Calculated properties

We ran r2SCAN on tetragonal Mo₂MnB₂ (P4/mbm) and found that its spin polarization of the current (negative for minority spin) is 0.0 %, its minimum plasma frequency over all directions is 3.10 eV, its largest plasma energy ħω_p along any direction is 3.30 eV, its ρλ figure of merit is 19.0 10⁻¹⁶ Ω m², its ρ0λ along the optimal transport axis is 17.9 10⁻¹⁶ Ω m² and its resistivity–mean free path product along the least favorable axis is 19.5 10⁻¹⁶ Ω m². We ran PET-OMAD-S (machine-learned potential) on 2H-SiC (P63mc) (at 6 GPa) (remark: without LO-TO splitting) and found that its top zone-centre optical mode is 866 cm^-1. In experiments on SiC (3-layer polytype, F-43m) at ambient pressure, the highest zone-centre phonon is 795 cm⁻¹ (Raman).